- Zn2Ta2VO8 [C2/c]: r²SCAN+U ratio of bulk to shear moduli (K/G) 2.79, longitudinal sound velocity vL 5.44 km s⁻¹, shear-wave speed cs 2.68 km s⁻¹, average elastic wave velocity vm 3.01 km s⁻¹, characteristic Debye temperature Θ 398 K, minimum lattice thermal conductivity 1.2 W/m-K
- tetragonal HfSc3Zn2 [No. 123]: DFT-r2SCAN (remark: metallic, and in good metals electrons carry most of the heat) ratio of bulk to shear moduli (K/G) 1.64, longitudinal sound velocity vL 4.92 km s⁻¹, shear-wave speed cs 2.86 km s⁻¹, average elastic wave velocity vm 3.17 km s⁻¹, characteristic Debye temperature Θ 347 K, minimum lattice thermal conductivity 0.80 W/m-K
- orthorhombic Pd4Te [No. 43]: DFT-r2SCAN (remark: metallic, and in good metals electrons carry most of the heat) ratio of bulk to shear moduli (K/G) 6.29, longitudinal sound velocity vL 3.86 km s⁻¹, shear-wave speed cs 1.40 km s⁻¹, average elastic wave velocity vm 1.59 km s⁻¹, characteristic Debye temperature Θ 185 K, minimum lattice thermal conductivity 0.57 W/m-K
- cubic BiZr [No. 198]: DFT-r2SCAN (remark: metallic, and in good metals electrons carry most of the heat) ratio of bulk to shear moduli (K/G) 1.99, longitudinal sound velocity vL 4.00 km s⁻¹, shear-wave speed cs 2.19 km s⁻¹, average elastic wave velocity vm 2.44 km s⁻¹, characteristic Debye temperature Θ 250 K, minimum lattice thermal conductivity 0.55 W/m-K
- orthorhombic Ir3Nb2Ru3 [No. 47]: DFT-r2SCAN (remark: metallic, and in good metals electrons carry most of the heat) ratio of bulk to shear moduli (K/G) 1.89, longitudinal sound velocity vL 5.95 km s⁻¹, shear-wave speed cs 3.31 km s⁻¹, average elastic wave velocity vm 3.69 km s⁻¹, characteristic Debye temperature Θ 449 K, minimum lattice thermal conductivity 1.2 W/m-K
- tetragonal garnet CaGeO3: DFT-r2SCAN ratio of bulk to shear moduli (K/G) 1.92, longitudinal sound velocity vL 7.04 km s⁻¹, shear-wave speed cs 3.90 km s⁻¹, average elastic wave velocity vm 4.35 km s⁻¹, characteristic Debye temperature Θ 564 K, minimum lattice thermal conductivity 1.6 W/m-K; vs experimental value: longitudinal speed of sound = 6.97 km/s (garnet (tetragonal)), transverse speed of sound = 3.91 km/s (garnet (tetragonal))
- rhombohedral RhS6Ti3 [No. 148]: DFT-r2SCAN (remark: metallic, and in good metals electrons carry most of the heat) ratio of bulk to shear moduli (K/G) 1.47, longitudinal sound velocity vL 6.28 km s⁻¹, shear-wave speed cs 3.75 km s⁻¹, average elastic wave velocity vm 4.15 km s⁻¹, characteristic Debye temperature Θ 478 K, minimum lattice thermal conductivity 1.1 W/m-K
- hexagonal In2S5Zn2 [No. 186]: r²SCAN+rVV10 ratio of bulk to shear moduli (K/G) 2.64, longitudinal sound velocity vL 4.64 km s⁻¹, shear-wave speed cs 2.33 km s⁻¹, average elastic wave velocity vm 2.61 km s⁻¹, characteristic Debye temperature Θ 278 K, minimum lattice thermal conductivity 0.66 W/m-K
- rhombohedral ordered Sr0.5Ca0.5Se0.5S0.5 [No. 160]: r²SCAN+rVV10 ratio of bulk to shear moduli (K/G) 1.49, longitudinal sound velocity vL 5.23 km s⁻¹, shear-wave speed cs 3.11 km s⁻¹, average elastic wave velocity vm 3.44 km s⁻¹, characteristic Debye temperature Θ 344 K, minimum lattice thermal conductivity 0.72 W/m-K
- hexagonal Ga2Yb [No. 191]: DFT-r2SCAN (remark: metallic, and in good metals electrons carry most of the heat) ratio of bulk to shear moduli (K/G) 1.42, longitudinal sound velocity vL 3.53 km s⁻¹, shear-wave speed cs 2.13 km s⁻¹, average elastic wave velocity vm 2.35 km s⁻¹, characteristic Debye temperature Θ 256 K, minimum lattice thermal conductivity 0.58 W/m-K
- trigonal Bi2Mg2Yb [No. 164]: r²SCAN+rVV10 ratio of bulk to shear moduli (K/G) 1.53, longitudinal sound velocity vL 3.29 km s⁻¹, shear-wave speed cs 1.94 km s⁻¹, average elastic wave velocity vm 2.15 km s⁻¹, characteristic Debye temperature Θ 208 K, minimum lattice thermal conductivity 0.42 W/m-K; vs experimental value: mean speed of sound = 1.995 km/s (polycrystal, 95% dense, 295 K, sing-around ultrasonic)
- orthorhombic CrNb2Si6 [No. 21]: DFT-r2SCAN (remark: metallic, and in good metals electrons carry most of the heat) ratio of bulk to shear moduli (K/G) 1.15, longitudinal sound velocity vL 8.22 km s⁻¹, shear-wave speed cs 5.21 km s⁻¹, average elastic wave velocity vm 5.73 km s⁻¹, characteristic Debye temperature Θ 712 K, minimum lattice thermal conductivity 1.8 W/m-K